DFT results

TbTiO3F (space group C2/m)
functional: HSEsol
average volume per atom: 13.4 A^3/atom

K3PuO4(OH)2·2H2O (space group P21/c)
functional: r²SCAN
average volume per atom: 12.1 A^3/atom

SnAg5 (space group C2)
functional: PBEsol
average volume per atom: 17.6 A^3/atom

TlGa5InSb7 (space group R3m)
functional: HSE12s
average volume per atom: 30.8 A^3/atom

Hg2CaO3 (space group C2)
functional: r²SCAN
average volume per atom: 16.9 A^3/atom

CoLaCa (space group Cmcm)
functional: r²SCAN
average volume per atom: 31.3 A^3/atom

WBi6O12 (space group R-3)
functional: r²SCAN
average volume per atom: 15.5 A^3/atom

Ba2CaCu2HgO6 (space group P4/mmm)
functional: r²SCAN+U
average volume per atom: 16.0 A^3/atom

Ta2WS4Se2 (space group P3m1)
functional: rev-vdW-DF2
average volume per atom: 20.3 A^3/atom

AlBN2 (space group P3m1), at 5 GPa
functional: r²SCAN
average volume per atom: 8.1 A^3/atom

CsTeSe3 (space group P21/c)
functional: PET-OMAD-S (machine-learned potential)
average volume per atom: 32.2 A^3/atom

Ga4NiTm (space group Cmcm)
functional: r²SCAN
average volume per atom: 16.4 A^3/atom

Y4AlTe3 (space group Cmmm)
functional: r²SCAN+rVV10
average volume per atom: 28.8 A^3/atom

pyrochlore Ta2Sn2O7
functional: revPBE
average volume per atom: 14.2 A^3/atom
experimental value: volume 13.08 Å³/atom (diffraction)

SnZrBr6 (space group R-3)
functional: PET-OMAD-S (machine-learned potential)
average volume per atom: 31.5 A^3/atom

Sr2CuO3 (space group Immm), -1% uniaxial strain along [001]
functional: PET-MAD-S 1.6 (machine-learned potential)
average volume per atom: 14.4 A^3/atom
experimental value: unstrained Sr2CuO3 (Immm): volume 14.54 Å³/atom (diffraction)

Mg4Ba9H (space group I4/m)
functional: r²SCAN
average volume per atom: 46.1 A^3/atom

Mg6Se5S (space group P-62m)
functional: r²SCAN
average volume per atom: 20.1 A^3/atom

GaMgAgTe3 (space group C2221)
functional: r²SCAN+rVV10
average volume per atom: 31.2 A^3/atom

ordered Ta2Al0.5Ga0.5 (space group I422)
functional: rev-vdW-DF2
average volume per atom: 17.0 A^3/atom

ordered FeSb1.5As0.5 (space group Pm)
functional: r²SCAN
average volume per atom: 19.9 A^3/atom

La2Cu2Ag (space group Immm)
functional: PBEsol
average volume per atom: 21.5 A^3/atom

Sn3As2P (space group I4/mmm)
functional: r²SCAN
average volume per atom: 23.0 A^3/atom

Pd6NiHf (space group P4/mmm)
functional: r²SCAN
average volume per atom: 15.0 A^3/atom

Ca3Cr3P4O16 (space group P-1)
functional: r²SCAN+U
average volume per atom: 12.8 A^3/atom
experimental value: volume 12.71 Å³/atom (diffraction)

Cu2LaO4 (space group C2/c)
functional: r²SCAN+U+rVV10
average volume per atom: 11.9 A^3/atom

ZrYN2 (space group P4/mmm)
functional: rMS-RPBEl
average volume per atom: 13.3 A^3/atom

Y2FeGe2 (space group C2/m)
functional: r²SCAN
average volume per atom: 20.4 A^3/atom

O2SnF5 (space group C2)
functional: r²SCAN+rVV10
average volume per atom: 13.5 A^3/atom

Ni12Sn3Te (space group P4/mmm)
functional: r²SCAN
average volume per atom: 12.6 A^3/atom

VSc6O12 (space group R-3)
functional: r²SCAN
average volume per atom: 11.0 A^3/atom

Ga4Ag8Mg (space group C2/m)
functional: r²SCAN
average volume per atom: 17.0 A^3/atom